Calculated properties

| formula | symmetry | system | theory | remark | result | measured |
|---|---|---|---|---|---|---|
| BaV2As2 | I4/mmm | - | DFT (r2SCAN) | - | interband ε2 at 3 eV 9.4; interband ε2 at 5 eV 10 | - |
| double perovskite Sc2MnNiO6 | - | - | r2SCAN+U | - | CBM effective mass 3.30 m₀ | - |
| Al3Ca6Si8N18 | P1 | - | DFT (r2SCAN) | - | hole effective mass mh* at 4° to the [1−10] axis 1.6 m₀; hole effective mass at 3 degrees from the crystallographic c direction 6.4 m₀; hole effective mass mh* at 15° to the [110] axis 12 m₀ | - |
| aluminium antimonide | P4_2/mnm | conduction-band electrons | r2SCAN + SOC | The undoped crystal's own electrons and holes change the coefficient by 10 μV/K or more up to 10¹⁸ per cm³ at 900 K, and the second set's often at heavier doping and lower temperature too. Those values hang on the gap, and on giving electrons and holes the same relaxation time. r2SCAN usually makes a gap too narrow. HSE06 gives these bands a gap of 1.12 eV | (S²σ/τ)_max at room temperature subject to abs(S) ≥ 100 μV/K 4.4 ×10¹⁰ W/(m K² s); (S²σ/τ)_max at T = 600 K subject to abs(S) ≥ 100 μV/K 27 ×10¹⁰ W/(m K² s) | - |
| C6H4F4Br2N2 | P-1 | - | HSE06+D3 | - | cell volume per atom 14 Å^3/atom | - |
| NiAs-type baria | P6_3/mmc | fluorine incorporated on the oxygen sublattice, in the growth that favours it most | r2SCAN with HSE06 band edges | further charges may be stable | formation energy E_f of the defect with charge +1 for a Fermi level at the top of the valence band -2.90 eV | - |
| Ge0.24Te0.76 glass | - | - | r2SCAN+rVV10 | a learned potential made the glass | specific heat capacity in the harmonic approximation at 100 K 0.175 J g⁻¹ K⁻¹; specific heat capacity in the harmonic approximation at 150 K 0.196 J g⁻¹ K⁻¹; specific heat capacity in the harmonic approximation at 200 K 0.205 J g⁻¹ K⁻¹; specific heat capacity in the harmonic approximation at 250 K 0.209 J g⁻¹ K⁻¹; specific heat capacity in the harmonic approximation at room temperature 0.212 J g⁻¹ K⁻¹; specific heat capacity in the harmonic approximation at 400 K 0.214 J g⁻¹ K⁻¹ | - |
| intermetallic Ni2PdCu | P4/mmm | - | DFT (r2SCAN) | - | number of electrons in occupied 3d states per Ni atom 8.8; barycentre of the filled part of the Ni 3d band referenced to the Fermi energy -1.74 eV; number of electrons in occupied 4d states per Pd atom 9.4; barycentre of the filled part of the Pd 4d band referenced to the Fermi energy -3.44 eV; number of electrons in occupied 3d states per Cu atom 9.7; barycentre of the filled part of the Cu 3d band referenced to the Fermi energy -2.70 eV | - |
| Ba4SeS3 | Cmmm | nitrogen incorporated on the sulfur sublattice, site 2d at 0 0 0.5, in the growth that favours it most | r2SCAN+rVV10 with HSE06 band edges | - | formation energy E_f of the defect with charge +2 for a Fermi level at the top of the valence band -0.10 eV; formation energy E_f of the defect with charge 0 for a Fermi level at the top of the valence band 1.53 eV; formation energy E_f of the defect with charge -1 for a Fermi level at the top of the valence band 3.43 eV | - |
| Pr3Si2S8I | C2/c | at 300 K | DFT (r2SCAN) | - | lattice thermal conductivity 1.1 W/(m·K); isotopically pure κph 1.1 W/(m·K); κph with boundary scattering for 100 nm grains 0.85 W/(m·K); lattice thermal diffusivity (D_lat) 0.71 mm²/s; volumetric heat capacity at constant volume 1.49 MJ/(m³ K); anharmonic phonon line width in % of frequency (heat-capacity-weighted average) 2.4 | - |
| rubidium bismuth zirconium sulfide (Rb3Bi3ZrS8) | R-3m | - | r2SCAN+rVV10 | - | mean Bader basin volume V_Bader of Rb 27.8 Å³; mean Bader basin volume V_Bader of Bi 21.9 Å³; mean Bader basin volume V_Bader of Zr 12.9 Å³; mean Bader basin volume V_Bader of S 31.9 Å³ | - |
| sodium hexafluorotantalate | Fm-3m | - | DFT-PBEsol | - | bulk modulus 24 GPa | bulk modulus = 14.47 GPa (high-pressure powder diffraction) |
| cubic rhenium(VI) oxide | - | at 3 GPa | DFT (r2SCAN) | - | minimum optical phonon frequency ω_min at the Γ point (imaginary modes negative) 368.1 cm⁻¹ | - |
| potassium iron molybdenum oxide (KFeMo2O8) | P-3 | neutral iron-on-molybdenum antisite, 36-atom cell | DD-RSH-CAM | - | theoretical largest Eg near the Fermi energy 4.220 eV; theoretical E_LUMO − E_HOMO 4.220 eV; total magnetic moment per cell 17 μ_B; maximum spin magnetic moment on a single atom 4.427 μ_B | - |
| T2-Al2MgC2 | - | boron incorporated on the carbon sublattice, in the growth that favours it most | r2SCAN with HSE06 band edges | - | formation energy E_f of the defect with charge +2 for a Fermi level at the top of the valence band 1.82 eV; formation energy E_f of the defect with charge +1 for a Fermi level at the top of the valence band 1.39 eV; formation energy E_f of the defect with charge 0 for a Fermi level at the top of the valence band 1.75 eV; formation energy E_f of the defect with charge -1 for a Fermi level at the top of the valence band 2.41 eV | - |
| titanium vanadium carbide (Ti4VC4) | I4/m | - | hybrid DFT (HSE06) | - | theoretical E_gap 0.0 eV | - |